Simulation summary

DFT-r2SCAN run on Ti2GaAl5 in Pbam finished: reflectance dip wavelength = 650 nm, reflectivity at the bottom of the spectral dip = 43 %
DFT-PBEsol run on Na3TaF8 in C2/c, no. 15 finished: mean atomic volume = 12.4 Å^3/atom; vs lab value: volume = 12.42 Å³/atom (diffraction)
r²SCAN+SOC run on YGaF6 in Fm-3m, electrons finished: 600 K Seebeck coefficient when doped to 1e+18 carriers per cubic centimeter = -520 μV/K, 600 K Seebeck coefficient when doped to 1e+19 carriers per cubic centimeter = -323 μV/K, 600 K Seebeck coefficient when doped to 1e+20 carriers per cubic centimeter = -144 μV/K
DFT-r2SCAN run on BaCu3Se3 in Pm-3n, no. 223, (111)-oriented surface finished: surface energy per unit area = 0.32 J/m2
PET-OMat-S (machine-learned potential) run on KNa2N9 in C2/m, no. 12 finished: bulk modulus K = 22 GPa
r²SCAN shifted to the HSE06 gap run on K2Nb3O5Cl7 in C2/c, no. 15 finished: photon energy hν at the 1 per micron onset of direct absorption = 3.80 eV, computed absorption onset energy minus bandgap = 0.11 eV, photon energy hν at the 10 per micron onset of direct absorption = 3.98 eV, α at 589 nm (direct transitions only) = 0.00 per μm, ideal solar cell efficiency η (thickness L = 0.5 μm, direct absorption) = 0.3 %
r²SCAN+U+rVV10 run on BiNi2AlO6 in P-1 finished: calculated density = 6.77 g/cm3, energy relative to competing phases = 40 meV/atom
r²SCAN with HSE06 band edges run on LiBa2ReN4 in P21/m, no. 11, Mn_Li (remark: further charges may be stable) finished: E_ZPL (electron capture, initial charge +2) = 2.34 eV, reorganization energy for electron capture by the q = +2 defect = 0.66 eV, mean phonon energy ħω for electron capture at q = +2 = 63 meV, lower limit on the Huang–Rhys factor for electron capture by a center of charge +2 = 10.5, classical barrier for electron capture by multiphonon emission at a center of charge +2 = 1.06 eV, Eem (radiative e⁻ capture, initial charge +2) = 1.68 eV
DFT-r2SCAN run on ThRuH3 in Cmcm, no. 63 finished: interband contribution to ε2 at 0.5 eV = 0.98, interband contribution to ε2 at 0.75 eV = 5.6, interband contribution to ε2 at 1 eV = 6.4, interband contribution to ε2 at 1.25 eV = 6.8, interband contribution to ε2 at 1.5 eV = 7.7, interband contribution to ε2 at 2 eV = 10
DFT-r2SCAN run on Ti2Ge3 in Cmce, no. 64 finished: mean atomic volume = 16.8 Å^3/atom
r²SCAN+rVV10 run on C16H14N2O4S in P-1, no. 2 finished: effective hole mass parallel to a = 3.0 mₑ, mh at 21° to [001] = 46 mₑ
r²SCAN-L run on LaCoAl in Pbcm, no. 57 finished: density of states within about 0.4 eV of the Fermi energy = 0.751 states/eV per atom
DD-RSH-CAM run on MgCdZn4Se2Te4 in C222, no. 21 finished: computed band-gap energy = 2.41 eV
DFT-PBEsol run on Lu2O2Te in Amm2, no. 38 finished: magnetic moment per atom = 0.00 μB per atom
DFT-r2SCAN run on Ca2TmTaO6 in Imm2, no. 44, (001)-oriented surface (remark: perhaps lowered by a distortion) finished: surface energy per unit area = 1.95 J/m2
r²SCAN shifted to the HSE06 gap run on CaSbO2Br in P21/m, no. 11 finished: static refractive index n(0) = 1.98, high-frequency dielectric constant = 3.90, refractive index at 589 nm = 2.03, long-wavelength refractive-index anisotropy = 0.102, birefringence Δn at 589 nm = 0.117, νd = 26